Computed values

Q: What does TM give for CuPt2Zn (I-4m2, tetragonal)?
A: The ΔEf is -0.25 eV/atom.

Task: estimate the r2SCAN+rVV10 result for CaO (P63/mmc, hexagonal).
Answer: ΔEf -3.16 eV/atom
Measurements on CaO (lime, Fm-3m) find a formation enthalpy of -635.09 kJ/mol, or -3.2911 eV/atom (298 K, calorimetry).

Q: What does LDA give for Cs2RbMg3H9 (R-3m, rhombohedral) (remark: doubtful: it includes the strain energy of another functional's geometry)?
A: The ΔEf is -0.47 eV/atom.

Q: What does r2SCAN+rVV10 give for CdSb2S4 (C2/m, monoclinic)?
A: The ΔEf is -0.43 eV/atom.

Task: estimate the r2SCAN result for Pd8Bi3Te (Cm).
Answer: ΔEf -0.19 eV/atom

Q: What does PBEsol give for CePd2Zn3 (P6/mmm, hexagonal)?
A: The ΔEf is -0.53 eV/atom.

Q: What does r2SCAN+U+rVV10 give for LiTl2MnCl5 (Cmc21, orthorhombic)?
A: The ΔEf is -1.51 eV/atom.

Task: estimate the HSE06 result for CaZrV2O8 (I-4m2, tetragonal).
Answer: ΔEf -2.92 eV/atom

Task: estimate the r2SCAN result for K2Pd3As (R-3m, rhombohedral).
Answer: ΔEf -0.34 eV/atom

Q: What does r2SCAN-L give for Nb2Co3Zn2 (R-3m, rhombohedral) (spins ferromagnetic)?
A: The ΔEf is -0.12 eV/atom.

Q: What does r2SCAN+U+rVV10 give for MnPa6Br15 (Im-3m)?
A: The ΔEf is -1.34 eV/atom.

Q: What does RPA@r2SCAN give for Ru3Ge2 (P-3m1, trigonal) (remark: doubtful: it includes the strain energy of another functional's geometry)?
A: The ΔEf is 0.07 eV/atom.

Task: estimate the r2SCAN+rVV10 result for ordered MgTe0.5Se0.5 (I-42d, tetragonal).
Answer: ΔEf -1.23 eV/atom

Task: estimate the r2SCAN result for Fe2NbAl (P4/mmm, tetragonal).
Answer: ΔEf -0.17 eV/atom

Task: estimate the r2SCAN+U result for Mn3O5F (P-1, triclinic).
Answer: ΔEf -1.99 eV/atom

Task: estimate the PBEsol result for Ti4Co2Al5Ga (I4/mmm).
Answer: ΔEf -0.50 eV/atom

Q: What does r2SCAN give for Co20Ga3B6 (Fm-3m, cubic)?
A: The ΔEf is -0.12 eV/atom.

Q: What does PET-OMATPES (a learned potential that was trained on r2SCAN), at its own relaxed structure and not DFT's give for CsCl-type ZrCo?
A: The ΔEf is -0.34 eV/atom.
When it is measured, the formation enthalpy is -71.6 kJ/mol (298 K, direct synthesis calorimetry).

Task: estimate the PBEsol result for Hf3C2N (I4/mmm) (remark: doubtful: two programs disagree under PBEsol).
Answer: ΔEf -1.35 eV/atom

Task: estimate the r2SCAN+rVV10 result for CsZn2NpCl8 (R-3, rhombohedral).
Answer: ΔEf -1.93 eV/atom

Q: What does BLYP give for Na2Zn3(SeO3)4 (C2/c, monoclinic)?
A: The ΔEf is -1.21 eV/atom.

Q: What does r2SCAN give for Sr3MgOs2O9 (P-3m1)?
A: The ΔEf is -2.35 eV/atom.

Q: What does PBEsol give for Sc5Ag4Cd (P4/mmm, tetragonal)?
A: The ΔEf is -0.31 eV/atom.

Q: What does r2SCAN give for KEr(SeO4)2 (P-3, trigonal)?
A: The ΔEf is -1.70 eV/atom.

Task: estimate the r2SCAN+rVV10 result for MoMnSb2 (P3m1, trigonal).
Answer: ΔEf -0.07 eV/atom

Q: What does LDA give for TaCoAl (P-62m, hexagonal) (remark: doubtful: it includes the strain energy of another functional's geometry)?
A: The ΔEf is -0.42 eV/atom.

Task: estimate the optB86b-vdW result for ZrPS (P4/nmm).
Answer: ΔEf -1.41 eV/atom

Q: What does r2SCAN give for Ba2Pt7Zn12 (P-6, hexagonal)?
A: The ΔEf is -0.57 eV/atom.

Task: estimate the r2SCAN result for Zr2P3NO13 (Cc, monoclinic).
Answer: ΔEf -2.56 eV/atom

Task: estimate the r2SCAN+rVV10 result for RbLuSiS4 (Pnma, orthorhombic).
Answer: ΔEf -1.61 eV/atom

Q: What does r2SCAN give for In7Si2 (Cmcm, orthorhombic)?
A: The ΔEf is 0.04 eV/atom.

Q: What does r2SCAN+rVV10 give for LiAgCdSiS4 (I-4)?
A: The ΔEf is -0.83 eV/atom.